Computed values

With r2SCAN, we obtain for tetragonal Sc5PdAg4 (space group #123) a bulk modulus of 94 GPa. With HSE06, we obtain for beryllium substituting for boron complexed with silicon substituting for boron in cubic boron nitride (space group #216) an E_b for Fermi level at the valence band maximum (positive = bound) of 0.87 eV, an E_b for Fermi level in the middle of the gap (positive = bound) of 0.87 eV, an E_b for Fermi level at the conduction band minimum (positive = bound) of 0.74 eV and an E_b for neutral defects (positive = bound) of 6.63 eV. With r2SCAN+U, we obtain for trigonal RbCaNpBr6 (space group #163) a DOS-weighted average of E − E_VBM over occupied Br 4p states of -2.33 eV. With r2SCAN, we obtain for monoclinic K2Pt(H2O2)(CN)4 (space group #15) a hole effective mass along [001] of 0.18 m_0. Calculations on MoSiGe (space group P3212) (at 3 GPa) with HSE06 yield a calculated smallest valence-to-conduction band gap at the same k-point of 0.983 eV. As measured, BaSnS2 (monoclinic, P21/c) has a Debye temperature of 198 K (powder, calorimetric, heat capacity). With r2SCAN+rVV10, we obtain for BaSnS2 (space group Pm) a highest lattice vibrational frequency of 339 cm^-1, a highest LO phonon frequency at Γ of 337 cm^-1, a phonon band centre of 147 cm^-1, a Debye temperature from the mean lattice vibrational frequency of 283 K, a width of the largest phonon bandgap of 33 cm^-1 and a zero-point energy of 27.4 meV/atom. Calculations on orthorhombic Ni3Cu2Ge (space group #65) with PBEsol yield a heat of formation of -0.17 eV/atom. Calculations on the (11-20) surface of Cd2Zn2Se3Te (space group R3m) (8.4 Å film) with HSE06 yield a calculated smallest valence-to-conduction band gap at the same k-point of 2.279 eV. With r2SCAN, we obtain for interstitial sulfur in monoclinic Y4C7 (space group #14) an E_b of one added S atom of -0.60 eV, a relaxation volume of one S interstitial of 23.5 Å³ and a net cell magnetic moment change ΔM for one added S atom of 0.00 Bohr magnetons. With r2SCAN, we obtain for Ni2AgCu3 (space group P4/mmm) a heat of formation of 0.12 eV/atom. Calculations on triclinic C12H10Cu3N36O2 (space group #2) with r2SCAN+rVV10 yield an elastic tensor component C45 of -2.5 GPa, an elastic tensor component C46 of 5.1 GPa and an elastic tensor component C56 of -0.4 GPa. Calculations on monoclinic TlCrBr4 (space group #15) with r2SCAN+U+rVV10 yield a local magnetic moment on Cr of 2.88 Bohr magnetons. With OFR2, we obtain for LaPd2Ga3 (space group P6/mmm) (on the lattice of LaCu2Ga3) a calculated E_gap of 0.00 eV. With r2SCAN+rVV10, we obtain for tetragonal ordered AgI0.75Br0.25 (space group #121) a nearest-neighbour bond length d(Ag–Br) of 2.71 Å and a nearest-neighbour bond length d(Ag–I) of 2.81 Å. With r2SCAN, we obtain for CdSiN2 (space group I-42d) (-2.4% biaxial strain in the (001) plane) a frequency of the lowest Γ-point optical mode (negative values denote imaginary frequencies) of 130.9 cm^-1, an average ε_∞ of 5.282, a directionally averaged long-wavelength refractive index of 2.298 and a birefringence n_∥ − n_⊥ relative to the optic axis of -0.060. With r2SCAN with HSE06 band edges, we obtain for nitrogen substituting for oxygen in trigonal BaPdTeO6 (space group #149) a ZPL (h⁺ capture at q = -1) of 2.56 eV, a Franck–Condon shift for hole capture at charge -1 of 0.71 eV, an average vibrational quantum for hole capture by a center of charge -1 of 52 meV, a lower bound on the Huang–Rhys factor S for hole capture in charge state -1 of 13.6, a classical hole capture barrier (q = -1) of 1.19 eV and a peak emission energy E_em for hole capture at charge -1 (if radiative) of 1.84 eV. Calculations on electrons as charge carriers in spinel ZnSc2Se4 with r2SCAN+SOC (remark: The undoped crystal's own electrons and holes change the coefficient by 10 μV/K or more up to 10¹⁸ per cm³ at 600 K and up to 10¹⁹ at 900 K, and the second set's often at heavier doping and lower temperature too. Those values hang on the gap, and on giving electrons and holes the same relaxation time. r2SCAN usually makes a gap too narrow. HSE06 gives these bands a gap of 0.85 eV) yield a S at carrier concentration 1e+18 cm⁻³ and T = 600 K of -293 uV/K, a S at carrier concentration 1e+19 cm⁻³ and T = 600 K of -218 uV/K and a S at carrier concentration 1e+20 cm⁻³ and T = 600 K of -81 uV/K. With r2SCAN, we obtain for La2Au2In (space group P4/mbm) (remark: metallic, and in good metals electrons carry most of the heat) a ratio of bulk to shear moduli (K/G) of 2.93, a longitudinal wave speed c_L of 3.29 km/s, a shear wave velocity of 1.59 km/s, a Debye sound velocity v_D of 1.79 km/s, a θ_Debye of 178 K and an amorphous limit of the lattice thermal conductivity of 0.40 W/(m·K). Calculations on orthorhombic AgGeS2 (space group #31) with r2SCAN yield an elastic tensor component C11 of 144 GPa, an elastic tensor component C12 of 39.4 GPa, an elastic tensor component C13 of 50.7 GPa, an elastic tensor component C22 of 75.0 GPa, an elastic tensor component C23 of 33.2 GPa and an elastic tensor component C33 of 41.4 GPa. With r2SCAN+rVV10, we obtain for tetragonal lithium aluminum tetrabromide (space group #112) a convex hull distance ΔE_hull of 7 meV/atom, a cohesive energy of 3.31 eV/atom and a density ρ of 3.28 g cm⁻³. As measured, Ag2CdGeS4 (Pna21) has an optical gap of 2.32 eV (at an unstated temperature, by diffuse reflectance spectroscopy). Calculations on tetragonal Ag2CdGeS4 (space group #121) with rVV10 yield a calculated width of the largest electronic gap close to E_F of 0.432 eV and a calculated E_LUMO − E_HOMO of 0.432 eV. Calculations on interstitial carbon in amorphous LaAlO3 (site average) with HSE06 (remark: this method missed its lab check; a learned potential made the glass; only 3 of 6 sites gave a value; often inside a band) yield a vertical transition level (+2 → +3) relative to the valence band maximum of -0.61 eV and a vertical charge transition level below the CBM, charge +2 to +3 of 5.88 eV. Calculations on amorphous Fe55B25Al20 with r2SCAN (remark: a learned potential made the glass) yield a density ρ of 6.06 g cm⁻³. Calculations on Hf2VW3 (space group P4/mmm) with PBEsol+DMFT yield a maximum PM-phase persistent d-shell moment of 0.222 Bohr magnetons, a maximum instantaneous local moment of a d shell of 1.777 Bohr magnetons and a ratio of the quasiparticle effective mass to the band mass of 1.043.